First-principles data

Within MACE-MPA-0 (machine-learned potential), Cs5CuAs2 in R-3m, #166 is found to have a volume of 40 Å³ per atom.
Y6As2SbBi3 in C2/m, #12 (-1.5% uniaxial strain parallel to [100]) was studied in DFT-PBEsol, where its volume equals 27 Å³ per atom.
Within DFT (r2SCAN), NH4RbSO4 in Pnma, #62 is found to have a volume of 11 Å³ per atom.
Within PET-OMAD-S (machine-learned potential), ZrV2N in P4/nmm, #129 is found to have a volume of 13 Å³ per atom.
Ti2Nb5Mo in I4/mmm, #139 was studied in DFT (r2SCAN), where its volume equals 17 Å³ per atom.
Ti3Sn5 in Pmmm, #47 was studied in DFT-PBEsol, where its volume equals 21 Å³ per atom.
AgAlTi2O6 in Immm, #71 was studied in DFT (r2SCAN), where its volume equals 14 Å³ per atom.
ordered Cd0.5Zn0.5Se in P3m1, #156 was studied in DFT (r2SCAN), where its volume equals 26 Å³ per atom.
Within hybrid DFT (HSE06), W4Nb7Mo in I4/mmm, #139 is found to have a volume of 17 Å³ per atom.
Within SevenNet-0 (machine-learned potential), TiIr in Pm-3m (at 8 GPa) is found to have a volume of 15 Å³ per atom. As measured, TiIr (P4/mmm) at ambient pressure has a volume of 15.21 Å³/atom (diffraction).
Within MACE-MPA-0 (machine-learned potential), TaNbInC in P-3m1, #164 is found to have a volume of 16 Å³ per atom.
ordered NaSr0.5Ca0.5MgSiN3 in C2, #5 was studied in hybrid DFT (HSE06), where its volume equals 13 Å³ per atom.
Ba6BiSb2Br3 in C2/m was studied in DFT-PBEsol, where its volume equals 41 Å³ per atom.
CaLaSe2 in P4/mmm, #123 (under biaxial strain of +0.75% in the (001) plane) was studied in PBEsol+SOC, where its volume equals 27 Å³ per atom.
Rb2KAu3Bi2 in R-3m, #166 (at a pressure of 1 GPa) was studied in DFT (r2SCAN), where its volume equals 32 Å³ per atom.
Within DFT (r2SCAN), Ti4Rh3 in R-3 is found to have a volume of 15 Å³ per atom.